{"formula": "rhombohedral silver antimony sulfide (AgSbS₂)", "sg": "R3̄m, rhombohedral", "xc": "r2SCAN+rVV10", "formation energy per atom [eV/atom]": -0.21, "observed": "AgSbS2 (phase not stated): formation enthalpy -103 kJ/mol (298 K, EMF)"}
{"formula": "Au5Pd", "sg": "R32", "xc": "PBEsol", "ρλ along the c-axis [10⁻¹⁶ Ω m²]": 10.35}
{"formula": "cubic Ni₃HgN", "sg": "Pm3̄m, cubic", "xc": "r²SCAN", "volume [Å3/atom]": 11.3}
{"formula": "wurtzite zinc(II) oxide", "sg": "P6₃mc, hexagonal", "xc": "PBEsol", "a-axis length [angstrom]": 3.231, "unit-cell edge length c [angstrom]": 5.216, "theoretical density [g/cc]": 5.731, "mean nearest-neighbour distance [angstrom]": 1.970, "shortest Zn–neighbor distance in the first coordination shell [angstrom]": 1.970, "maximum first-shell Zn–neighbour separation r_max [angstrom]": 1.977, "observed": "a = 3.24, c = 5.19 Å (wurtzite, varistor ceramic main phase, small amount of Co dissolved), density 5.66 g/cm³ (hexagonal)"}
{"formula": "rhombohedral sodium lutetium sulfide (NaLuS₂)", "sg": "R3̄m, rhombohedral", "xc": "r²SCAN", "volume [Å3/atom]": 21.6, "observed": "volume 21.69 Å³/atom (300 K, diffraction)"}
{"formula": "cubic ScAu", "sg": "Pm3̄m, cubic", "xc": "optB88-vdW", "density of states N(E) averaged over approximately EF ± 0.2 eV [states/eV per atom]": 0.759, "⟨vF⟩ [10⁵ m/s]": 5.051}
{"formula": "Li3N", "sg": "R-3m", "xc": "r²SCAN", "magnetic moment per atom [Bohr magnetons per atom]": 0.00}
{"formula": "KFeO2", "sg": "P212121", "xc": "r2SCAN+U", "formation energy per atom [eV/atom]": -1.80, "observed": "KFeO2 (Pbca): formation enthalpy -691 kJ/mol (298 K, thermochemical tables)"}